Calculated properties

r²SCAN+U predicts that Dy2NiMnO6 in P21/c (at 300 K) has a lattice contribution to the thermal conductivity parallel to a of 7.0 W/(m·K), a κL along b of 7.1 W/(m·K) and a lattice thermal conductivity κl in the c direction of 7.3 W/(m·K). r²SCAN gives trigonal BaMnRhO6 in P312, trigonal (at 600 K) a phononic part of the thermal conductivity of 2.7 W/(m·K), an isotope-pure lattice thermal conductivity (LTC) of 2.7 W/(m·K), a lattice thermal conductivity including grain-boundary scattering (100 nm grains) of 2.4 W/(m·K), a lattice thermal diffusivity of 1.0 mm²/s, a volumetric heat capacity at constant volume of 2.70 MJ/(m³ K) and a mode-heat-capacity-weighted average anharmonic linewidth as a percentage of frequency of 3.2. r²SCAN predicts that orthorhombic La2Al2GeS8 in Cmc21, orthorhombic (at 300 K) has a phononic part of the thermal conductivity of 1.9 W/(m·K), an isotope-pure lattice thermal conductivity (LTC) of 1.9 W/(m·K), a lattice thermal conductivity including grain-boundary scattering (100 nm grains) of 1.3 W/(m·K), a lattice thermal diffusivity of 1.2 mm²/s, a volumetric heat capacity at constant volume of 1.60 MJ/(m³ K) and a mode-heat-capacity-weighted average anharmonic linewidth as a percentage of frequency of 1.7. r²SCAN+rVV10 gives tetragonal Ca5Bi3F in I4/mcm, tetragonal (at 600 K) a phononic part of the thermal conductivity of 0.59 W/(m·K), an isotope-pure lattice thermal conductivity (LTC) of 0.59 W/(m·K), a lattice thermal conductivity including grain-boundary scattering (100 nm grains) of 0.53 W/(m·K), a lattice thermal diffusivity of 0.41 mm²/s, a volumetric heat capacity at constant volume of 1.43 MJ/(m³ K) and a mode-heat-capacity-weighted average anharmonic linewidth as a percentage of frequency of 8.0. r²SCAN+U+rVV10 predicts that hexagonal Cs3W2Cl9 in P63/mmc, hexagonal (at 300 K) has a phononic part of the thermal conductivity of 0.58 W/(m·K), an isotope-pure lattice thermal conductivity (LTC) of 0.59 W/(m·K), a lattice thermal conductivity including grain-boundary scattering (100 nm grains) of 0.49 W/(m·K), a lattice thermal diffusivity of 0.43 mm²/s, a volumetric heat capacity at constant volume of 1.35 MJ/(m³ K) and a mode-heat-capacity-weighted average anharmonic linewidth as a percentage of frequency of 4.7. r²SCAN+rVV10 gives orthorhombic Cs2NaScP2 in Ibam, orthorhombic (at 300 K) a lattice contribution to the thermal conductivity parallel to a of 1.7 W/(m·K), a κL along b of 0.95 W/(m·K) and a lattice thermal conductivity κl in the c direction of 2.5 W/(m·K). r²SCAN gives Lu2Mo3O12 in C2/c (at 300 K) a lattice contribution to the thermal conductivity parallel to a of 1.4 W/(m·K), a κL along b of 1.7 W/(m·K) and a lattice thermal conductivity κl in the c direction of 1.3 W/(m·K). r²SCAN predicts that purple plague (AuAl2) in Fm-3m (at 600 K) (remark: metallic, and in good metals electrons carry most of the heat; by r2SCAN, their part is 120 W/(m K) at 300 K; the lattice part leaves out scattering by electrons, so may be too high) has a phononic part of the thermal conductivity of 11 W/(m·K), an isotope-pure lattice thermal conductivity (LTC) of 11 W/(m·K), a lattice thermal conductivity including grain-boundary scattering (100 nm grains) of 7.1 W/(m·K), a lattice thermal diffusivity of 4.7 mm²/s, a volumetric heat capacity at constant volume of 2.24 MJ/(m³ K) and a mode-heat-capacity-weighted average anharmonic linewidth as a percentage of frequency of 1.4. r²SCAN+rVV10 predicts that tetragonal AgIn3Sb2Te2 in P-4m2, tetragonal (at 300 K) has a phononic part of the thermal conductivity of 2.6 W/(m·K), an isotope-pure lattice thermal conductivity (LTC) of 2.6 W/(m·K), a lattice thermal conductivity including grain-boundary scattering (100 nm grains) of 1.6 W/(m·K), a lattice thermal diffusivity of 2.2 mm²/s, a volumetric heat capacity at constant volume of 1.18 MJ/(m³ K) and a mode-heat-capacity-weighted average anharmonic linewidth as a percentage of frequency of 2.7. r²SCAN predicts that orthorhombic La3GaO6 in Cmc21, orthorhombic (at 600 K) has a phononic part of the thermal conductivity of 1.8 W/(m·K), an isotope-pure lattice thermal conductivity (LTC) of 1.8 W/(m·K), a lattice thermal conductivity including grain-boundary scattering (100 nm grains) of 1.5 W/(m·K), a lattice thermal diffusivity of 0.74 mm²/s, a volumetric heat capacity at constant volume of 2.49 MJ/(m³ K) and a mode-heat-capacity-weighted average anharmonic linewidth as a percentage of frequency of 5.7. r²SCAN gives rhombohedral Sr6CaZr(BO3)6 in R-3, rhombohedral (at 300 K) a phononic part of the thermal conductivity of 1.3 W/(m·K), an isotope-pure lattice thermal conductivity (LTC) of 1.3 W/(m·K), a lattice thermal conductivity including grain-boundary scattering (100 nm grains) of 1.2 W/(m·K), a lattice thermal diffusivity of 0.59 mm²/s, a volumetric heat capacity at constant volume of 2.23 MJ/(m³ K) and a mode-heat-capacity-weighted average anharmonic linewidth as a percentage of frequency of 4.1. r²SCAN gives gamma-MoC in P-6m2 (at 600 K) (remark: metallic, and in good metals electrons carry most of the heat; by r2SCAN, their part is 87 W/(m K) at 300 K; the lattice part leaves out scattering by electrons, so may be too high) a lattice contribution to the thermal conductivity parallel to a of 99 W/(m·K), a κL along b of 99 W/(m·K) and a lattice thermal conductivity κl in the c direction of 110 W/(m·K). r²SCAN gives double perovskite Cs2NaScF6 (at 300 K) a phononic part of the thermal conductivity of 1.7 W/(m·K), an isotope-pure lattice thermal conductivity (LTC) of 1.7 W/(m·K), a lattice thermal conductivity including grain-boundary scattering (100 nm grains) of 1.3 W/(m·K), a lattice thermal diffusivity of 0.78 mm²/s, a volumetric heat capacity at constant volume of 2.17 MJ/(m³ K) and a mode-heat-capacity-weighted average anharmonic linewidth as a percentage of frequency of 4.6. r²SCAN gives orthorhombic dimagnesium silicate in Cmc21, orthorhombic (at 600 K) a phononic part of the thermal conductivity of 5.4 W/(m·K), an isotope-pure lattice thermal conductivity (LTC) of 5.4 W/(m·K), a lattice thermal conductivity including grain-boundary scattering (100 nm grains) of 4.8 W/(m·K), a lattice thermal diffusivity of 1.3 mm²/s, a volumetric heat capacity at constant volume of 4.27 MJ/(m³ K) and a mode-heat-capacity-weighted average anharmonic linewidth as a percentage of frequency of 5.3. r²SCAN+rVV10 predicts that MnPtSe4 in C2/m (at 300 K) has a phononic part of the thermal conductivity of 14 W/(m·K), an isotope-pure lattice thermal conductivity (LTC) of 14 W/(m·K), a lattice thermal conductivity including grain-boundary scattering (100 nm grains) of 8.4 W/(m·K), a lattice thermal diffusivity of 7.4 mm²/s, a volumetric heat capacity at constant volume of 1.84 MJ/(m³ K) and a mode-heat-capacity-weighted average anharmonic linewidth as a percentage of frequency of 0.54. r²SCAN+rVV10 gives 1T-platinum disulphide (at 600 K) a phononic part of the thermal conductivity of 40 W/(m·K), an isotope-pure lattice thermal conductivity (LTC) of 41 W/(m·K), a lattice thermal conductivity including grain-boundary scattering (100 nm grains) of 20 W/(m·K), a lattice thermal diffusivity of 19 mm²/s, a volumetric heat capacity at constant volume of 2.14 MJ/(m³ K) and a mode-heat-capacity-weighted average anharmonic linewidth as a percentage of frequency of 0.68. r²SCAN+rVV10 gives monoclinic Ba3LaS4 in P2/c, monoclinic (at 600 K) (remark: metallic, and in good metals electrons carry most of the heat; the lattice part leaves out scattering by electrons, so may be too high) a phononic part of the thermal conductivity of 3.7 W/(m·K), an isotope-pure lattice thermal conductivity (LTC) of 3.7 W/(m·K), a lattice thermal conductivity including grain-boundary scattering (100 nm grains) of 2.4 W/(m·K), a lattice thermal diffusivity of 2.7 mm²/s, a volumetric heat capacity at constant volume of 1.35 MJ/(m³ K) and a mode-heat-capacity-weighted average anharmonic linewidth as a percentage of frequency of 3.5. r²SCAN+rVV10 predicts that monoclinic BaAl2SnS6 in C2/c, monoclinic (at 600 K) has a phononic part of the thermal conductivity of 1.1 W/(m·K), an isotope-pure lattice thermal conductivity (LTC) of 1.1 W/(m·K), a lattice thermal conductivity including grain-boundary scattering (100 nm grains) of 0.90 W/(m·K), a lattice thermal diffusivity of 0.66 mm²/s, a volumetric heat capacity at constant volume of 1.70 MJ/(m³ K) and a mode-heat-capacity-weighted average anharmonic linewidth as a percentage of frequency of 4.6. r²SCAN+U gives cubic ZnCoFe4O8 in F-43m, cubic (at 600 K) a phononic part of the thermal conductivity of 9.4 W/(m·K), an isotope-pure lattice thermal conductivity (LTC) of 9.4 W/(m·K), a lattice thermal conductivity including grain-boundary scattering (100 nm grains) of 5.4 W/(m·K), a lattice thermal diffusivity of 2.6 mm²/s, a volumetric heat capacity at constant volume of 3.58 MJ/(m³ K) and a mode-heat-capacity-weighted average anharmonic linewidth as a percentage of frequency of 4.0. r²SCAN predicts that tetragonal GdBi2O4I in P4/mmm, tetragonal (at 600 K) has a phononic part of the thermal conductivity of 2.7 W/(m·K), an isotope-pure lattice thermal conductivity (LTC) of 2.7 W/(m·K), a lattice thermal conductivity including grain-boundary scattering (100 nm grains) of 2.3 W/(m·K), a lattice thermal diffusivity of 1.3 mm²/s, a volumetric heat capacity at constant volume of 2.12 MJ/(m³ K) and a mode-heat-capacity-weighted average anharmonic linewidth as a percentage of frequency of 7.1. r²SCAN+rVV10 gives orthorhombic Ba3SrS4 in Cmmm, orthorhombic (at 600 K) a lattice contribution to the thermal conductivity parallel to a of 2.6 W/(m·K), a κL along b of 2.3 W/(m·K) and a lattice thermal conductivity κl in the c direction of 2.8 W/(m·K). r²SCAN+rVV10 predicts that tetragonal MnInAlTe4 in I-4, tetragonal (at 600 K) has a lattice contribution to the thermal conductivity parallel to a of 1.5 W/(m·K), a κL along b of 1.5 W/(m·K) and a lattice thermal conductivity κl in the c direction of 2.0 W/(m·K). r²SCAN+U predicts that BaNiF5 in P212121 (at 300 K) has a phononic part of the thermal conductivity of 1.6 W/(m·K), an isotope-pure lattice thermal conductivity (LTC) of 1.6 W/(m·K), a lattice thermal conductivity including grain-boundary scattering (100 nm grains) of 1.3 W/(m·K), a lattice thermal diffusivity of 0.60 mm²/s, a volumetric heat capacity at constant volume of 2.59 MJ/(m³ K) and a mode-heat-capacity-weighted average anharmonic linewidth as a percentage of frequency of 2.9. r²SCAN gives Cu2SnS3 in Cc (at 300 K) a lattice contribution to the thermal conductivity parallel to a of 6.1 W/(m·K), a κL along b of 5.6 W/(m·K) and a lattice thermal conductivity κl in the c direction of 6.1 W/(m·K). When it is measured, the thermal conductivity is 2.38 W/(m K) (polycrystal, 94% dense, 323 K, less the electrons' part, laser flash).